r²SCAN gives trigonal ordered Sn0.25Ge0.75O2 (space group P3_221) a volume per atom of 14 A^3/atom. r2SCAN with HSE06 band edges gives the Cd self-interstitial (Cd_i) in orthorhombic Cd2ZnO3 (space group Imm2) (remark: further charges may be stable) a (+/2+) level relative to the valence band maximum of 1.22 eV, a (+/2+) level's depth below the conduction band minimum of 0.04 eV, a (0/+) level relative to the valence band maximum of 1.25 eV and a donor ionization energy (0/+) of 0.01 eV. LAK predicts that rock-salt barium telluride (space group Fm-3m) has an enthalpy of formation of -2.0 eV/atom. When it is measured, the formation enthalpy is -266 kJ/mol (NaCl type (B1), 298 K). r²SCAN predicts that rhombohedral Rh2Si3S3 (space group R-3) has a crystal density of 4.75 g/cm3, an energy relative to the most stable decomposition products of 86 meV atom⁻¹ and a cohesive energy of the solid of 4.93 eV/atom. HSE06 predicts that cubic BaFeO3 (at 3 GPa) has a min. optical phonon freq. at Γ (imag. as negative) of 166.2 1/cm. HSE06 predicts that tetragonal BaAc2PtO5 (space group P4/mbm) has a calculated VBM–CBM gap of 3.6 eV. r²SCAN gives tetragonal ZrNbAl2 (space group P4/mmm) an electronic density of states at the Fermi level N(E_F) of 0.50 per eV per atom. r2SCAN+U predicts that monoclinic ZrMoO4 (space group C2/m) (at 600 K) has a median phonon MFP for thermal transport of 15 nm, a thermal-conductivity-weighted median phonon group velocity of 3.9 km s⁻¹ and a κ-weighted median phonon relaxation time of 3.2 ps. Eliashberg theory (on r2SCAN's linear response, with PBEsol's spin-orbit correction) gives orthorhombic Hf3BN2 (space group Immm) a r2SCAN electronic specific heat coefficient γ, including any spin-orbit correction of 4.26 mJ/(mol K²), a T_c (anisotropic Eliashberg, r2SCAN, any SOC correction included) of 0.9 K, an electron-phonon coupling constant λ of 0.43, an isotropic Eliashberg T_c of 0.8 K, a clean-limit λ_L (r2SCAN, SOC-corrected where applicable) of 45 nm and an intrinsic coherence length ξ_0 (r²SCAN, SOC-corrected where applicable) of 897 nm. r2SCAN+rVV10 gives Fddd BaAu2P4(001) on P-3m1 La2O3(0001), fit 2 a shortest film–substrate distance of 1.65 Å. r2SCAN with HSE06 band edges predicts that a Ga-on-Zn antisite defect (Ga_Zn) in tetragonal AgZn2GaSe4 (space group I-42m) (in the growth that favours it most) has a formation energy (E_F = E_g/2) of 0.19 eV. r²SCAN predicts that hexagonal holmium trihydride has a bulk modulus of 87 GPa. When it is measured, the bulk modulus is 87 GPa (compression in silicone oil).